According to hybrid DFT (HSE06), MgZnTe2 (P-4m2) (+1.5% biaxial strain parallel to (100), zero out-of-plane strain) has a calculated E_gap of 2.3 eV.
According to DFT (PBEsol), Ca2Mg4SSe5 (P-1) has a calculated E_gap of 2.5 eV.
At the TASK level, Mg2Zn3SSe4 (R3m) (biaxially strained by +0.8% in the (10-10) plane) shows a calculated E_gap of 3.1 eV.
According to DD-r2SCANH, MgAl2SiP4 (Cm) has a calculated E_gap of 2.7 eV.
According to hybrid DFT (HSE06), Ni7Ir2Cu2 (P-1) has a calculated E_gap of 0.0 eV.
According to hybrid DFT (HSE06), KMnCrCl5 (C2/c) has a calculated E_gap of 3.1 eV.
According to evGW0, LiTa5O13 (Pmc21) has a calculated E_gap of 4.4 eV.
At the GLLB-SC level, GeAs4STe6 (P-3m1) shows a calculated E_gap of 0.6 eV.
At the DFT (r2SCAN) level, MnPaP2N6 (C2/c) shows a calculated E_gap of 0.8 eV.
At the hybrid DFT (HSE06) level, Rb2Co(H2P2O7)2·2H2O (P-1) shows a calculated E_gap of 5.2 eV.
At the HSE06+D3(BJ) level, V2O5 (P-1) shows a calculated E_gap of 3.6 eV. Experimentally, V2O5 (orthorhombic, Pmmn) has a band gap of 2.24 eV (semiconducting state, below transition temperature).
According to hybrid DFT (HSE06), Na4ScIn3S8 (R-3m) has a calculated E_gap of 2.6 eV.
According to hybrid DFT (HSE06), Cu2CdSnSeTe3 (Cm) (-3% [100] uniaxial strain) has a calculated E_gap of 0.5 eV.
At the hybrid DFT (HSE06) level, Na2UV2O6 (C2/m) shows a calculated E_gap of 1.0 eV.
According to hybrid DFT (HSE06), MnPdRh2S8 (P2/m) has a calculated E_gap of 0.0 eV.
According to hybrid DFT (HSE06), Pm4SmN5 (I4) (remark: 4f levels left out) has a calculated E_gap of 0.7 eV.
At the hybrid DFT (HSE06) level, Mg2Nb2S7 (C2/m) shows a calculated E_gap of 1.4 eV.
At the hybrid DFT (HSE06) level, BaCu10P4 (C2/m) shows a calculated E_gap of 0.0 eV.
According to hybrid DFT (HSE06), Sc2O2S (P-3m1) (under uniaxial strain of -4.5% in the [0001] direction, other dimensions fixed) has a calculated E_gap of 3.6 eV.
At the GW (G0W0@r2SCAN) level, CaFeOS (P63mc) shows a calculated E_gap of 1.4 eV. Experimentally, CaFeOS (P63mc) has a band gap of 1.43 eV (polar hexagonal layered, CaZnOS type, powder, diffuse reflectance UV-visible spectroscopy).
At the hybrid DFT (HSE06) level, NbN (P-62m) shows a calculated E_gap of 0.0 eV. Experiment gives NbN (phase not stated) a band gap of 0 eV (a metal, no gap).
At the hybrid DFT (HSE06) level, Cu2O(SeO3) (P21/c) shows a calculated E_gap of 3.5 eV. Measurements on Cu2O(SeO3) (cubic chiral, P213) find a band gap of 2.5 eV (single crystal, 15 K, spectroscopic ellipsometry).
According to LAK, Cd5HgO6 (C2/m) (biaxially strained by +1.6% in the (001) plane) has a calculated E_gap of 0.0 eV.
At the WC level, CaZnGe2O6 (R-3) shows a calculated E_gap of 3.0 eV.
According to hybrid DFT (HSE06), a random alloy of Ga1.25Al0.75O3 (R-3c) has a calculated E_gap of 5.6 eV.
At the hybrid DFT (HSE06) level, CsVO2(NO3)2 (P212121) shows a calculated E_gap of 3.2 eV.
At the r2SCAN+U level, Ni6OF11 (Amm2) shows a calculated E_gap of 1.0 eV.
At the DFT (PBEsol) level, a TiTaNiAu(110) slab (P4mm) (d_slab = 9.0 Å) shows a calculated E_gap of 0.0 eV.
According to WC, NiSnCl6 (R-3) has a calculated E_gap of 0.9 eV.
At the DFT (PBEsol) level, LaTaO4 (I41/amd) shows a calculated E_gap of 4.4 eV.
According to hybrid DFT (HSE06), C4H10N8O6Sr (P-1) has a calculated E_gap of 2.9 eV.
According to DFT (PBEsol), K2LiAgPbO4 (Cm) (fixed K2NaLiPbO4 cell) has a calculated E_gap of 0.2 eV.